DFT results

| Crystal | Space group | System | Method | Remark | Result | observed |
|---|---|---|---|---|---|---|
| BaZrO$_3$ | No. 140 | - | PBEsol | doubtful | hole conductivity effective mass (directional harmonic mean) 4.763 m_0 | - |
| Sn$_3$(PO$_4$)$_2$ | No. 14 | - | r2SCAN | - | C$_{11}$ 31.1 GPa; C$_{12}$ 9.7 GPa; C$_{13}$ 7.4 GPa; C$_{22}$ 47.3 GPa; C$_{23}$ 6.0 GPa; C$_{33}$ 23.6 GPa | - |
| NaHgMnCl5 | C2/c | - | HSE06 | - | calculated bandgap energy 3.22 eV | - |
| Hf$_5$Sb | No. 12 | - | r2SCAN | - | plasma frequency ω$_p$ 2.78 eV; RMS Fermi velocity 3.03 ×10⁵ m/s; figure of merit ρ$_{0λ}$ 20.6 ×10⁻¹⁶ Ω m²; plasma frequency along the direction where it is lowest 2.50 eV; highest plasma frequency ω$_p$ in any direction 3.15 eV; figure of merit ρλ along the optimal transport axis 15.5 ×10⁻¹⁶ Ω m² | - |
| LaZrCu$_2$Sb$_2$ | No. 164 | - | r2SCAN+SOC | - | V/N 21.8 A^3/atom | - |
| VNi$_2$Si$_2$ | No. 127 | - | r2SCAN | - | N(E) within ~0.2 eV of E$_F$ 0.643 states/eV per atom | - |
| CsNaSe | P4/nmm | at 300 K | r2SCAN+rVV10 | - | cutoff frequency for 50% of the phonon heat transport 30 cm-1; cutoff frequency for 90% of the phonon heat transport 115 cm-1 | - |
| amorphous Zr75Al15Ta10 oxide | - | - | r2SCAN | a learned potential made the glass | dielectric constant κ (static) 19.250 | - |
| NaCuF4 | P21/c | - | r2SCAN shifted to the HSE06 gap | - | direct-transition absorption onset at α = 1 × 10⁴ cm⁻¹ 3.81 eV; calculated absorption onset relative to the band gap 0.10 eV; direct-transition absorption onset at α = 10 × 10⁴ cm⁻¹ 3.88 eV; direct absorption coefficient at 589 nm 0.00 per μm; theoretical maximum power conversion efficiency of a 0.5 μm thick solar cell from direct absorption 0.2 % | - |
| Pd$_2$Ni$_2$GeTa | No. 99 | - | PBEsol | - | N(E) within ~0.2 eV of E$_F$ 0.437 states/eV per atom | - |
| Ca3Tb2PuN6 | C2/m | - | r2SCAN | - | Pu–N nearest-neighbor distance 2.18 Å; Tb–N nearest-neighbor distance 2.43 Å; Ca–N nearest-neighbor distance 2.48 Å | - |
| BSiPN4 | R3 | +1.5% biaxial strain in the (10-10) plane | HSE06 | - | calculated smallest direct gap 5.951 eV | - |
| K2LiSb | F-43m | - | MACE-MPA-0+D3(BJ) (machine-learned potential) | - | frequency of the lowest Γ-point optical mode (negative values denote imaginary frequencies) 111.4 cm-1 | - |
| Nb$_3$Al$_2$C | No. 213 | - | r2SCAN | - | crystallographic density D$_x$ 6.41 g/cm3; energy relative to competing phases -24 meV/atom; E$_{coh}$ per atom 6.24 eV/atom; DOS(E$_F$) 0.29 per eV per atom | - |
| Zr$_4$PtGa$_3$ | No. 25 | - | r2SCAN | - | bulk modulus K 133 GPa | - |
| Pt$_3$Sn(111)/1L α-In$_2$Se$_3$ (tetrahedral In down) contact | - | - | r2SCAN+rVV10 with HSE06 band edges | this method failed a lab check: a barrier's change between two contacts, against spectra | n-SBH 0.760 eV; p-SBH 0.778 eV | - |
| MgPt$_6$Cu | No. 225 | (211)-oriented surface | r2SCAN | - | surface formation energy 1.87 J m-2 | - |
| Hf$_2$Nb$_3$Ge$_4$ | No. 62 | - | r2SCAN | - | electric field gradient V$_{zz}$ at Hf 5.40 ×10²¹ V/m²; (V$_{xx}$ − V$_{yy}$)/V$_{zz}$ at the Hf site 0.52; Hf quadrupolar coupling magnitude 440 MHz; highest ν$_{NQR}$(Hf) 91.5 MHz | - |
| Mg2PN3 | Cmc21 | +2% biaxial strain in the (100) plane, other dimensions held | PBEsol | - | ε(0) 10.2 | - |
| ordered InTe$_{0.25}$S$_{0.75}$ | No. 12 | 0% unlike-species pairs, Cm ordering | PBEsol+D3(BJ) | doubtful: it includes the strain energy of another functional's geometry | formation energy per atom -0.46 eV/atom | - |
| Tl$_2$SnVBr$_6$ | No. 14 | - | r2SCAN+U+rVV10 | - | average net Bader charge per Tl atom 0.70 e; average net Bader charge per Sn atom 1.22 e; average net Bader charge per V atom 1.36 e; average net Bader charge per Br atom -0.66 e | - |
| Au$_2$InAlTe$_4$ | No. 82 | - | r2SCAN+rVV10 | - | electric field gradient V$_{zz}$ at In -1.41 ×10²¹ V/m²; (V$_{xx}$ − V$_{yy}$)/V$_{zz}$ at the In site 0.00; In quadrupolar coupling magnitude 26.4 MHz; highest ν$_{NQR}$(In) 4.40 MHz; electric field gradient V$_{zz}$ at Al 0.019 ×10²¹ V/m²; (V$_{xx}$ − V$_{yy}$)/V$_{zz}$ at the Al site 0.00 | - |
| KFeAgF6 | C2 | neutral F vacancy (site 1 of 3), 27-atom cell, from the pure elements | r2SCAN+rVV10 | - | defect formation enthalpy ΔH$_f$ 2.39 eV | - |
| Cs2PCl7 | Fm-3m | - | r2SCAN+rVV10 | - | V/N 28.3 A^3/atom | - |
| non-crystalline Ge$_{33}$Te$_{14}$Se$_{53}$ (at.%) | - | - | r2SCAN+rVV10 | a learned potential made the glass; this method failed its lab check; its conductivities tend to be low | thermal conductivity (Allen-Feldman, 100 K) 0.131 W/(m·K); thermal conductivity (Allen-Feldman, 150 K) 0.140 W/(m·K); thermal conductivity (Allen-Feldman, 200 K) 0.144 W/(m·K); thermal conductivity (Allen-Feldman, 250 K) 0.146 W/(m·K); thermal conductivity (Allen-Feldman, 400 K) 0.149 W/(m·K); thermal conductivity (Allen-Feldman, 500 K) 0.149 W/(m·K) | - |
| full-Heusler Pd$_2$MnSn | - | - | PBE | - | spin magnetic moment μ$_S$ on the manganese atom 3.96 μB | ordered moment = 4.23 μB (for Mn, magnetic and neutron diffraction study) |
| Na2HfSi2O7 | P-1 | O vacancy, site 2i at 0.32 0.78 0.04 | r2SCAN with HSE06 band edges | - | (2+/0) transition level above the valence band 3.43 eV; (2+/0) transition level below the conduction band 3.05 eV; acceptor ionization energy (0/−) 6.12 eV; (0/−) acceptor level below the conduction band 0.36 eV | - |
| CsCl-type AgF | - | - | r2SCAN | without LO-TO splitting | highest-frequency Γ mode without LO–TO splitting 152 cm-1 | AgF (NaCl structure, Fm-3m): zone-centre TO phonon = 5.1 THz |
| baddeleyite (ZrO$_2$) | - | Al–Ge defect pair (Al$_{\mathrm{Zr}}$–Ge$_{\mathrm{Zr}}$) | HSE06 | the host may rearrange around Al_Zr–Ge_Zr(+2); another spin is within 0.1 eV | total magnetisation (charge state +2) 3 μB | - |
| cubic Fe(110) covered by hexagonal SrAg$_5$(10-10) | - | - | r2SCAN+rVV10 | - | ideal work of separation (W$_{sep}$) 2.56 J m-2; shortest nearest-neighbour distance across the interface 2.55 Å; work function of the film minus that of the substrate -0.81 eV | - |
| Na$_2$InAlSe$_4$ | No. 82 | - | r2SCAN | - | ε(0) 7.7 | - |
| Hf3PtSe8 | P-3m1 | +1.6% biaxial strain in the (0001) plane, other dimensions held | HSEsol+SOC | - | calculated bandgap energy 0.77 eV | - |